Crystal  Space group  System  Theory  Atomic volume [Å^3/atom]  lab value
Ba4YSbO8  Cmmm  -  r²SCAN  17  -
Ca2Pd2Sn  C2/c  -  r²SCAN  23  -
Mg3Au5  Cmmm  -  r²SCAN  17  -
Ba3Sb2O7  I4/mmm  -  r²SCAN  16  -
MnSTe  F-43m  -  r²SCAN  19  -
AgMo2AsS3  Pm  -  r²SCAN+rVV10  20  -
CsK2Mn(PO4)2  C2/m  -  r²SCAN+U  14  -
reidite-type HfSiO4  -  -  r²SCAN  10  HfSiO4 (I41/amd): volume = 10.73 Å³/atom (diffraction)
Cu2CdGeSe2S2  Fmm2  -  GGA-PBEsol  21  -
Ti4Ru5In  P4/mmm  -  r²SCAN  15  -
ZrNi2P2  I4/mmm  -1% equibiaxial strain in (100)  MS-B86bl  13  -
BaGa2GeO6  R-3  R-3 order with 67% unlike pairs  HSE06  14  -